First-principles data

AlSr2Si2O6N (P-42_1m, no. 113) by an estimate of Ce³⁺'s light (r²SCAN+U ΔSCF and a learned potential's force constants, scaled to measurement) => est. Ce(III) 5d-to-4f transition energy in emission 3.62 eV